Calculated properties

HSE gives LiCo2Ge [Fm-3m] a volume of 10.5 Å3/atom. As measured, LiCo2Ge (Fm-3m) has a volume of 11.41 Å³/atom (diffraction).
GGA-PBEsol predicts that Pb3SnSTe3 [R3m] has a volume of 30.7 Å3/atom.
HSE gives orthorhombic Ba6Sr2MgCa3 [Imm2] (-0.75% uniaxial strain along [100]) a volume of 54.6 Å3/atom.
r2SCAN+U gives CaNi2O3(O2) [Pmmn] a volume of 12.8 Å3/atom.
MS2 gives diaspore (AlO(OH)) a volume of 7.4 Å3/atom. In experiments on AlO(OH) (Pnma), the volume is 7.38 Å³/atom (diffraction).
r2SCAN+rVV10 predicts that tetragonal CsHgCl2 [I4/mmm] has a volume of 32.2 Å3/atom.
GGA-PBEsol predicts that WRu3 [P63/mmc] has a volume of 13.9 Å3/atom.
PET-OMAD-S (machine-learned potential) gives tetragonal LaZnGa [P4/nmm] a volume of 22.0 Å3/atom.
GGA-PBEsol predicts that stannite Cu2ZnSnS4 (+1.5% uniaxial strain along [100]) has a volume of 19.5 Å3/atom. In experiments on unstrained Cu2ZnSnS4 (I-4), the volume is 20.02 Å³/atom (293 K, diffraction).
r2SCAN+rVV10 predicts that rhombohedral Mn3Fe5 [R32] has a volume of 13.0 Å3/atom.
r2SCAN+rVV10 predicts that Fr5HCl4 [Immm] has a volume of 42.2 Å3/atom.
GGA-PBEsol gives TlInCuCl2Br2 [I4mm] a volume of 25.2 Å3/atom.
r2SCAN+U gives cubic MgCoCr4O8 [F-43m] a volume of 10.4 Å3/atom.
r²SCAN gives tetragonal Ca2Pt3Ga4Ge [P-4m2] a volume of 19.0 Å3/atom.
r2SCAN+rVV10 gives orthorhombic Rb2P2S6 [Immm] a volume of 26.7 Å3/atom.
MACE-MPA-0 (machine-learned potential) gives stannite Cu2MnSnS4 (-0.5% uniaxial strain along [001]) a volume of 20.6 Å3/atom.
r2SCANh predicts that orthorhombic MgZnS2 [Pmc21] has a volume of 21.1 Å3/atom.
r²SCAN predicts that Sr3Ag4Al2 [C2/m] has a volume of 26.1 Å3/atom.
PBEsol+D3 gives chalcopyrite MgGeP2 (+2% biaxial strain in the (001) plane) a volume of 21.7 Å3/atom.
HSE gives GeS2 [I-42d] a volume of 24.6 Å3/atom. In the lab, it shows a volume of 22.88 Å³/atom (diffraction).
LDA gives hexagonal Ge2Bi2Te5 [P-3m1] a volume of 29.8 Å3/atom.
r2SCAN+D3(BJ) gives WC-type MoP (+2% biaxial strain in the (11-20) plane) a volume of 14.6 Å3/atom. When unstrained MoP (P-6m2) is measured, the volume is 14.35 Å³/atom (diffraction).
HSE predicts that In2Al4As3P3 [P3m1] (+0.75% biaxial strain in the (0001) plane) has a volume of 23.6 Å3/atom.
r²SCAN gives triclinic Ba3EuF10 [P-1] a volume of 16.6 Å3/atom.
r²SCAN gives HfTiO4 [Pmc21] a volume of 18.4 Å3/atom.
r²SCAN predicts that orthorhombic K2Li4SbAs [Pmm2] (+1.5% biaxial strain in the (001) plane) has a volume of 25.8 Å3/atom.
r²SCAN predicts that orthorhombic PtSi has a volume of 15.1 Å3/atom. Experimentally, it has a volume of 14.79 Å³/atom (diffraction).
BLYP+U predicts that rhombohedral PtNi3O6 [R3] has a volume of 10.7 Å3/atom.
r²SCAN gives WC-type MoC a volume of 10.3 Å3/atom.
PET-MAD-S 1.6 (machine-learned potential) gives tetragonal MgHgSn2P4 [I-4] a volume of 25.3 Å3/atom.
HSE06+D3(BJ) gives trigonal W3MoS3Se5 [P3m1] (at 1.5 GPa) a volume of 17.7 Å3/atom.
HSE06+D3 predicts that trigonal Ca2TeBr2 [P-3m1] has a volume of 30.9 Å3/atom.